Computed values

Formula; Space group; Case; Method; Remark; Volume per atom [A^3/atom]; measured
2H-BaNiO3; P63/mmc; -; rev-vdW-DF2; -; 13.5; volume 13.20 Å³/atom (diffraction)
CdPdYGe2; F222, No. 22; -; optPBE-vdW; -; 20.1; -
Ti2ZrS4Se2; P3m1; -; r2SCAN+D3(BJ); -; 21.2; -
Mo2WSi3C6; P3m1; -; LAK; -; 11.7; -
ScGa2AlN4; P-4m2; -3% biaxial strain in the (110) plane; MACE-MPA-0 (machine-learned potential); -; 11.7; -
IrNaS2; R3m, No. 160; -; DFT (PBEsol); -; 17.9; -
C4H8Cd3N6O10S2; P21/c; -; r2SCAN+rVV10; -; 11.4; volume 11.54 Å³/atom (296 K, diffraction)
MnCaP2O7; P2_1/c, No. 14; -; r2SCAN+U; -; 12.4; MnCaP2O7 (P-1): volume 11.81 Å³/atom (diffraction)
Zn2AgLi; Fm-3m, No. 225; -; hybrid DFT (HSE06); -; 15.2; -
GeTe; Pmn2_1, No. 31; -; DFT-LDA; doubtful; 25.6; GeTe (Fm-3m): volume 26.81 Å³/atom (diffraction)
C10H6S2; P-1, No. 2; P = 2 GPa; rVV10; -; 10.0; C10H6S2 (P-1) at ambient pressure: volume 11.80 Å³/atom (298 K, diffraction)
Cr2N; I41/amd; -; PET-OMat-S (machine-learned potential); -; 9.7; Cr2N (P-31m): volume 9.97 Å³/atom (diffraction)